First-principles data

* CaCd2Sb2 [P-3m1, No. 164]: PET-OMAD-S (machine-learned potential) lowest optical-branch frequency at the BZ center (negative for an imaginary mode) 44.43 1/cm, mean linear expansion coefficient α at 300 K 19.24 ppm/°C, α⊥c(300 K) 19.10 ppm/°C, αc at 300 K 19.51 ppm/°C, mode-averaged Grüneisen parameter at T = 300 K 1.705, isobaric heat capacity at 300 K 125.30 J/(mol K)
* Rh4NiSi2 [R-3m, No. 166]: PBEsol+DMFT Sommerfeld constant 16.800 mJ/(mol K²)
* Sc4Ni2IrCu [R-3m, No. 166]: r2SCAN E above hull 2 meV atom⁻¹, atomisation energy per atom 5.16 eV atom⁻¹, density of states at the Fermi energy 0.56 per eV per atom, Sommerfeld constant without mass enhancement 10.56 mJ/(mol K²), D_calc 7.07 g/cm³, formation enthalpy with spin-orbit coupling -0.598 eV atom⁻¹
* chalcopyrite CuGaS2 [I-42d]: r2SCAN mean linear expansion coefficient α at 300 K 8.775 ppm/°C, mode-averaged Grüneisen parameter at T = 300 K 1.127, isobaric heat capacity at 300 K 90.36 J/(mol K), entropy at 298.15 K 117.48 J/(mol K); vs experimental value: linear thermal expansion coefficient 8.83 10⁻⁶/K (295 K, quoted from Yamamoto et al. 1979), heat capacity 89.2 J/(mol K) (single crystal)